DFT results

Within hybrid DFT (HSE06), MnGaPaO5 (C2/c) is found to have a calculated band gap of 3.57 eV. The (11-20) surface of Ni2PtCo4 (R3m) (6.4 Å film) was studied in DFT-LDA, where its calculated band gap equals 0.00 eV. Within BEEF-vdW, CoNi3Si4 (R3) (+3% biaxial strain in the (11-20) plane) is found to have a calculated band gap of 0.00 eV. Within B1WC, Zn2CdMgS4 (R3m) (-2.4% uniaxial strain along [11-20]) is found to have a calculated band gap of 2.59 eV. Within hybrid DFT (HSE06), LiSiBO4 (I-4) is found to have a calculated band gap of 8.59 eV. PdRuAs6 (C2/m) was studied in hybrid DFT (HSE06), where its calculated band gap equals 0.00 eV. Within DFT (r2SCAN), BiTi5 (P-62m) is found to have a calculated band gap of 0.00 eV. Within hybrid DFT (HSE06), Zr4GeSi3 (Pm) is found to have a calculated band gap of 0.00 eV. Within DFT (r2SCAN), Pb6GeO8 (F-43m) is found to have a calculated band gap of 2.71 eV. IrMoNb2 (P4/mmm) was studied in DFT (r2SCAN), where its calculated band gap equals 0.00 eV. Within DFT-LDA, white tin (elemental tin) is found to have a calculated band gap of 0.00 eV. In experiments on Sn (I41/amd), the band gap is 0 eV (a metal, no gap). Within hybrid DFT (HSE06), delafossite CuScO2 (R-3m) is found to have a calculated band gap of 3.63 eV. In experiments on it, the optical gap is 3.88 eV (3-layer polytype, powder, UV-vis absorption spectra). Within r2SCANh, Zn4ZrTi5O16 (Cm) is found to have a calculated band gap of 3.68 eV. Within DD-RSH-CAM with spin-orbit coupling, mullite-type Ga4Bi2O9 is found to have a calculated band gap of 5.01 eV. As measured, it has a band gap of 2.75 eV (powder). Bi3ScLu5Te3 (Cm) was studied in hybrid DFT (HSE06), where its calculated band gap equals 0.00 eV. Within hybrid DFT (HSE06), H3OCdCl2F (P-3m1) is found to have a calculated band gap of 5.04 eV. Be3ZnSe4 (P-43m) was studied in DD-RSH-CAM, where its calculated band gap equals 4.03 eV. Within r2SCANh, CuPS (Pnma) is found to have a calculated band gap of 0.49 eV. Fe2Gd (Fd-3m) was studied in hybrid DFT (HSE06) (remark: not the ground state), where its calculated band gap equals 0.00 eV. Within hybrid DFT (HSE06), PdIr2Cr3Zr6 (Cmmm) is found to have a calculated band gap of 0.00 eV. PtZr (Pmma) (on the lattice of TiPt) was studied in hybrid DFT (HSE06), where its calculated band gap equals 0.00 eV. As measured, unstrained PtZr (Cmcm) has a band gap of 0 eV (a metal, no gap). Within DFT (r2SCAN), Rh3CoZr4 (Pm) is found to have a calculated band gap of 0.00 eV. molybdenum(III) chloride (R-3c) was studied in r2SCANh, where its calculated band gap equals 2.40 eV. Al3As2Sb (I-4m2) (at 4 GPa) was studied in HSEsol, where its calculated band gap equals 1.58 eV. Mg4Ir3 (R-3m) (on the lattice of Ir3In4) was studied in DFT (r2SCAN), where its calculated band gap equals 0.00 eV. TcLi2F7 (C2/c) was studied in hybrid DFT (HSE06), where its calculated band gap equals 3.80 eV. C14H2F10N2 (P21/c) was studied in hybrid DFT (HSE06), where its calculated band gap equals 3.29 eV. Within HSE03, ZnHgO2 (R-3m) is found to have a calculated band gap of 2.00 eV. CuAu3La2 (Pmm2) was studied in hybrid DFT (HSE06), where its calculated band gap equals 0.00 eV. Within r2SCAN+rVV10, Ba6Pt2CuBr3 (C2/m) is found to have a calculated band gap of 0.00 eV. WLa6O12 (R-3) was studied in DD-r2SCANH with spin-orbit coupling, where its calculated band gap equals 5.25 eV. Al3RhZr3 (Cmcm) was studied in DFT (r2SCAN), where its calculated band gap equals 0.00 eV.